First-principles data

| formula | space group | system | theory | remark | result | experimental value |
|---|---|---|---|---|---|---|
| hexagonal Ti4CuAlN2 | P-6m2 | - | r2SCAN | - | mass per unit volume 5.06 g/cc | - |
| orthorhombic Ba2MgSbAs | Cmc21 | - | r2SCAN+rVV10 | - | average Ba vibrational frequency ω_av 81 1/cm; average Mg vibrational frequency ω_av 206 1/cm; average Sb vibrational frequency ω_av 98 1/cm; average As vibrational frequency ω_av 122 1/cm | - |
| Ca3CdSe4 | Pm-3m | - | r2SCAN+rVV10 | - | mass per unit volume 4.55 g/cc; decomposition energy (negative if stable) 36 meV/atom; cohesive energy per atom 4.25 eV per atom | - |
| monoclinic SmHoY2N4 | P2/m | - | r2SCAN shifted to the HSE06 gap | 4f levels left out | calculated E_onset − E_g 0.27 eV; absorption threshold for vertical transitions at α = 10 μm⁻¹ 1.38 eV; 589 nm absorption coefficient due to k-conserving transitions 20 per μm; ideal solar conversion efficiency of a 0.5 micron thick PV cell without phonon-assisted absorption 24.6 % | - |
| ullmannite-type IrSbSe | P213 | - | r2SCAN+rVV10 | - | incompressibility 148 GPa | - |
| CuZnPtO4 | Imma | - | r2SCAN and HSE06 | - | electronic contribution to the dielectric constant 5.06; ionic dielectric constant ε_ion 3.86; index of refraction 2.25; refractive index anisotropy (Δn) 0.284; normal-incidence reflectance below the band gap 0.148; optical polarizability 10.7 Å³ per formula unit | - |
| hexagonal ZnTi4N3 | P63/mmc | - | r2SCAN+DMFT at 600 K with no U on the anions, paramagnetic, from the conductivity under 0.5 eV | - | effective plasma frequency ω_p from the DMFT optical spectral weight below 0.5 eV 3.99 eV | - |
| β-SnS | Cmcm | - | r2SCAN+rVV10 | - | effective hole mass along the crystallographic c axis 0.061 mₑ; a-axis hole mass m_h,a 0.17 mₑ; m_h* along b 0.63 mₑ | SnS (orthorhombic, Pnma): hole mass = 0.95 m_e (density-of-states), hole mass = 0.2 m_e (single crystal, in the basal plane, infrared free-carrier reflection) |
| Cs3ScV2O8 | P-3m1 | - | HSE06 | - | calculated minimum vertical gap between the valence and conduction bands 4.80 eV; calculated fundamental gap including spin–orbit effects 4.69 eV | - |
| cubic WFe4Pd | F-43m | - | r2SCAN | - | saturation magnetic polarisation J_s 1.29 T; spin polarisation P(E_F) -33 % | - |
| tetragonal Hf2FeIr2CuGa2 | P-4m2 | - | r2SCAN with spin–orbit coupling | - | local orbital moment on Fe for spin quantisation along the a axis 0.070 μB | - |
| triclinic Cu3Mo2O9 | P-1 | - | r2SCAN, with a core hole | - | mean O 1s BE (with core hole) 529.22 eV | - |
| KBOF2 | P21/c | Pr on K's site, site 4e at 0.35 0.72 0.85, in the growth that favours it most | r2SCAN with HSE06 band edges | further charges may be stable | formation energy (charge +2, Fermi level at VBM) -6.52 eV; formation energy (charge 0, Fermi level at VBM) 5.82 eV | - |
| trigonal Hf6N2O | P-31m | - | PBEsol | - | cell volume per atom 15.0 Å³/atom | - |
| Chevrel LiMo6Se8 | - | - | PBEsol+DMFT at 600 K with a fixed double counting | - | relative DMFT spectral weight of the magnetic ions at the poorer gap edge (taken as 0 for no gap or a gap set by a wide band) 0.00 % | - |
| Ba3V4O13 | C2/c | - | revPBE | it relaxed far from the starting structure | static dielectric constant κ 11.9 | static permittivity = 9.6 (polycrystal, microwave dielectric measurement) |
| MgPt2Si2 | C2/m | - | HSE06 | - | Debye temperature from elastic constants 339.4 K | - |
| NaAgS | P63/mmc | - | r2SCAN0 | - | calculated energy gap 1.93 eV | - |
| orthorhombic magnesium selenate | Pnma | - | r2SCAN | - | electron effective mass m* 0.56 mₑ | - |
| La2MgAu4Ga3 | P-4m2 | - | r2SCAN | - | plasma frequency ω_p 4.16 eV; √⟨v_F²⟩ 5.12 ×10⁵ m/s; resistivity–mean free path product (ρλ) 15.4 ×10⁻¹⁶ Ω m²; min. plasma freq. 3.23 eV; largest intraband plasma frequency 4.56 eV; product of bulk resistivity and mean free path (ρ_0λ) along the optimal axis 12.6 ×10⁻¹⁶ Ω m² | - |
| Ni2ZnGe | P4/mmm | - | r2SCAN | - | unscreened Drude ħω_p 6.63 eV; lowest unscreened intraband plasma energy over electric-field directions 6.27 eV; lowest plasmon energy ħω_pl 18.53 eV; quasi-static Q_LSPR (−ε_1/ε_2) at 633 nm 0.35; absorptance averaged over the solar spectrum in the opaque limit 40 %; visible light transmission (VLT) through a 10 nm film 40 % | - |
| CsPuVCl6 | P312 | - | r2SCAN+U | - | E_above_hull 42 meV/atom; mass per unit volume 3.38 g/cc | - |
| tetragonal Cs3MnO4 | I-42m | - | PBEsol+U | - | calculated energy gap 2.00 eV | - |
| hafnon (hafnium silicate) | - | O vacancy (V_{O}) | r2SCAN with HSE06 band edges | further charges may be stable | ε(2+/+) − E_v 2.82 eV; E_c − ε(2+/+) 4.42 eV; ε(+/0) − E_v 3.07 eV; E_c − ε(+/0) 4.18 eV | - |